Calculations on intermetallic Nb<sub>5</sub>Ru (Cmmm) with r2SCAN yield a shortest Nb–Nb distance of 2.79 Å and a minimum niobium–ruthenium bond distance d<sub>min</sub> of 2.79 Å.
Calculations on CrV<sub>3</sub>Sb<sub>2</sub>(PO<sub>4</sub>)<sub>6</sub> (P1) with r2SCAN+U yield a number of electrons in occupied 3d states per Cr atom of 4.0, a normalized first moment of the occupied Cr 3d projected density of states about the VBM of -3.45 eV, a number of electrons in occupied 3d states per V atom of 3.0, a normalized first moment of the occupied V 3d projected density of states about the VBM of -2.38 eV, a number of electrons in occupied 5s states per Sb atom of 1.8 and a normalized first moment of the occupied Sb 5s projected density of states about the VBM of -7.73 eV.
Calculations on a CaGe<sub>2</sub> contact to AlGaN<sub>2</sub>(000-1) with r2SCAN yield an interfacial energy γ of 1.61 J m-2.
With r2SCAN, we obtain for a neutral Te vacancy (site 6 of 8) in a sheet of Zr2TiPdTe8 (36-atom cell) a WF of 4.76 eV.
Calculations on intermetallic Ca<sub>2</sub>CuSn (P4/mmm) with r2SCAN yield an absolute value of eQV_zz/h at the copper nucleus of 8.77 MHz, a highest-frequency Cu NQR line of 4.38 MHz, a main component V<sub>zz</sub> of the EFG tensor at Sn of -20.3 ×10²¹ V/m² and a η<sub>Q</sub>(Sn) of 0.00.
Calculations on a fluorine dopant on an oxygen site (FO) (site 4 of 4) in HfSn<sub>3</sub>O<sub>8</sub> (hafnium tin oxide) (P2) (substituted fraction x = 1/16) with PBEsol yield a theoretical maximum gap around the Fermi energy of 1.782 eV and a theoretical HOMO-LUMO energy gap ΔE<sub>HL</sub> of 0.000 eV.
Calculations on Hf6Sn2Si (P-62m) with r2SCAN (remark: metallic, and in good metals electrons carry most of the heat) yield a K/G of 1.76, a longitudinal elastic wave velocity (v<sub>l</sub>) of 4.39 km s⁻¹, a shear sound velocity of 2.49 km s⁻¹, a mean sound speed of 2.77 km s⁻¹, a T<sub>D</sub> of 300 K and a minimum lattice thermal conductivity of 0.69 W m-1 K-1.
With r2SCAN, we obtain for Ag<sub>2</sub>Ga<sub>2</sub>SeS<sub>3</sub> (C2) a mass per unit volume of 4.94 g/cm³, a decomposition energy ΔE<sub>d</sub> (compound minus competing phases) of 3 meV per atom and a cohesive energy of 3.46 eV atom⁻¹.
Calculations on intermetallic SrCaNi<sub>8</sub>Sn<sub>4</sub> (I422) with r2SCAN yield a wavelength of the dip in R(λ) of 460 nm and a dip reflectance of 37 %.
Calculations on intermetallic Sr<sub>2</sub>Pd<sub>4</sub>Zn<sub>3</sub>Al (P-4m2) with r2SCAN yield an unscreened free-carrier plasma energy ħω_p of 4.49 eV, an unscreened plasma energy (minimum over polarisation directions) of 3.72 eV, a first (lowest) plasmon energy of 10.33 eV, a Q<sub>LSP</sub> (−ε′/ε″) at 633 nm of 0.89, a solar energy absorption of an opaque layer of 30 % and a visible transmittance T<sub>vis</sub> at a film thickness of 10 nm of 36 %.
With Stillinger-Weber (force field), we obtain for CdHgSTe (R3m) ((10-10)-plane biaxial strain: -3.6%) a wavenumber of the lowest-lying optical phonon at the Brillouin zone centre (negative if imaginary) of 31.44 1/cm.
Calculations on KMg<sub>6</sub>(P<sub>3</sub>O<sub>10</sub>)(P<sub>2</sub>O<sub>7</sub>)<sub>2</sub> (P2<sub>1</sub>/m) with HSE06 yield a theoretical electronic band gap of 7.33 eV.
With r2SCAN, we obtain for CuAu<sub>2</sub>F<sub>8</sub> (copper gold fluoride) (P2<sub>1</sub>/c) (at T = 300 K) a lattice contribution to the thermal conductivity of 1.8 W m-1 K-1, a κ<sub>lat</sub> without phonon-isotope scattering of 1.8 W m-1 K-1, a lattice thermal conductivity including grain-boundary scattering (100 nm grains) of 1.6 W m-1 K-1, a phonon thermal diffusivity of 0.73 mm²/s, a constant-volume volumetric heat capacity ρc_v of 2.52 MJ/(m³ K) and a heat-capacity-weighted anharmonic phonon linewidth as a percentage of frequency of 3.7.
Calculations on KHgF<sub>3</sub> (potassium mercury fluoride) (Pm-3m) with r2SCAN yield a hull distance of 57 meV per atom, a cohesive energy of 2.91 eV atom⁻¹, a mass per unit volume of 5.34 g/cm³ and a formation energy with SOC of -2.109 eV atom⁻¹.
Calculations on Ba<sub>4</sub>NTe<sub>2</sub> (I4/mmm) with r2SCAN+rVV10 yield a CIELAB lightness L* of 45, a CIELAB a* of -4, a CIELAB yellow-blue coordinate b* of -8 and a colour coordinate C* (CIELAB) of 9.
With r2SCAN+rVV10 with HSE06 band edges, we obtain for Te<sub>2</sub>SO<sub>7</sub>(010)/OsAs<sub>2</sub>(101) a valence band offset ΔE<sub>v</sub> (positive if lower in OsAs<sub>2</sub>) of -4.02 eV and a conduction band offset ΔE<sub>c</sub> (positive if lower in OsAs<sub>2</sub>) of -0.451 eV.
Calculations on InSnS<sub>2</sub>Br (P2<sub>1</sub>/m) with r2SCAN+rVV10 shifted to the HSE06 gap yield a refractive index extrapolated to infinite wavelength of 2.52, an ion-clamped dielectric constant of 6.33, a refractive index at 589 nm of 2.73, a Δn (long-wavelength limit) of 0.217, a refractive-index anisotropy at 589 nm of 0.273 and a direct absorption edge (α = 1 μm⁻¹) of 2.65 eV.
Calculations on SrPdGa (Pnma) with r2SCAN yield an absolute value of eQV_zz/h at the palladium nucleus of 79.2 MHz, a highest-frequency Pd NQR line of 23.6 MHz, a main component V<sub>zz</sub> of the EFG tensor at Ga of 2.09 ×10²¹ V/m², a η<sub>Q</sub>(Ga) of 0.33, an absolute value of eQV_zz/h at the gallium nucleus of 8.64 MHz and a highest-frequency Ga NQR line of 4.40 MHz.
With r2SCAN+rVV10, we obtain for Ti(0001) on Al-ended Ti2AlN(0001) (211 MAX structure) (remark: this method failed its lab check) an interfacial work of separation of 4.05 J m-2, a work of adhesion W<sub>ad</sub> (at most 2γ_metal) of 4.05 J m-2 and a contact angle of 47 degrees.
With HSE06, we obtain for WAlO<sub>4</sub> (tungsten aluminum oxide) (C2/m) a strong-absorption onset (α = 10 μm⁻¹) of 4.411 eV, a reflectance R at λ = 589 nm of 17.21 %, a refractive index at 589 nm of 2.418, an Im(ñ) at 589 nm of 0.000, a refractive index at 193 nm of 1.408 and an Im(ñ) at 193 nm of 1.364.
With r2SCAN+D3(BJ), we obtain for Ga<sub>2</sub>Te<sub>2</sub>ClBr (P1) (P1 ordering) a harmonic mean of the directional hole effective masses of 0.518 m_0 and an energy relative to the ordered Cm structure of 0.596 meV per atom.
Calculations on Sc<sub>2</sub>(HPO<sub>3</sub>)<sub>3</sub> (P6<sub>3</sub>/m) with r2SCAN yield a ν of the strongest IR band of 1004 1/cm, a maximum IR mode intensity of 3326 km/mol, a sum of IR intensities of 13315 km/mol and a maximum polar LO phonon wavenumber of 2502 1/cm.
Calculations on AgGaTeSe (I2<sub>1</sub>2<sub>1</sub>2<sub>1</sub>) with r2SCAN yield a magnetization M of 0.00 Bohr magnetons per atom.
With r2SCAN, we obtain for LaMg4Co (Pmma) a DOS at E<sub>F</sub> of 0.46 per eV per atom.
Calculations on a bilayer with WTe<sub>2</sub> on top of MoSe<sub>2</sub> with r2SCAN+rVV10 with HSE06 band edges yield a conduction band offset ΔE<sub>c</sub> (positive if lower in MoSe<sub>2</sub>) of 0.171 eV.
With GLLB-SC, we obtain for Hg<sub>2</sub>GeTe<sub>4</sub> (I-42m) a harmonic mean of the directional hole effective masses of 0.165 m_0. Experiment gives Hg2GeTe4 (I-4) a hole mass of 0.21 m_e (polycrystal, 323 K, density-of-states mass from Seebeck and Hall data).
With r2SCAN+rVV10 with HSE06 band edges, we obtain for Sc vacancy in YScSe3 (C2/m) (site 2d at 0 0.5 0.5, in the growth that favours it most) (remark: further charges may be stable) a formation energy for E<sub>F</sub> in the middle of the band gap of 1.41 eV.
Calculations on an oxygen-on-fluorine antisite (OF) in tetragonal LaOF (P4/nmm) with r2SCAN with HSE06 band edges (remark: further charges may be stable) yield a transition level ε(0/-1) measured from the VBM of 1.40 eV and a transition level ε(0/-1) measured down from the CBM of 4.96 eV.
With r2SCAN, we obtain for K<sub>3</sub>Cu<sub>2</sub>O<sub>4</sub> (potassium copper oxide) (Cmcm) (at T = 300 K) a median group velocity of heat-carrying phonons along the direction of lowest thermal conductivity of 2.1 km s⁻¹ and a median τ of heat-carrying phonons along the direction of lowest κ of 4.4 ps.
Calculations on La<sub>2</sub>SnO<sub>2</sub>S<sub>3</sub> (Pnma) with r2SCAN yield an rms vibrational amplitude of lanthanum along a single axis at T = 0 K of 0.034 Å, an rms vibrational amplitude of tin along a single axis at T = 0 K of 0.038 Å, an rms vibrational amplitude of oxygen along a single axis at T = 0 K of 0.058 Å and an rms vibrational amplitude of sulfur along a single axis at T = 0 K of 0.058 Å.
Calculations on the (10-11) facet of icosahedral boron arsenide (B<sub>6</sub>As) with r2SCAN+rVV10 (remark: about 0.5 eV less on a face of like energy) yield a surface electron affinity E<sub>ea</sub> calculated with a semilocal XC functional of 3.93 eV and a surface ionization potential (semilocal DFT) of 6.79 eV.
With HSE06 + SOC, we obtain for p-type transport in Ga<sub>2</sub>TiO<sub>5</sub> (gallium titanium oxide) (C2/c) a peak τ-scaled power factor σS²/τ at 300 K of 22 ×10¹⁰ W/(m K² s), a peak τ-scaled power factor σS²/τ at 600 K of 41 ×10¹⁰ W/(m K² s) and a peak τ-scaled power factor σS²/τ at 900 K of 47 ×10¹⁰ W/(m K² s).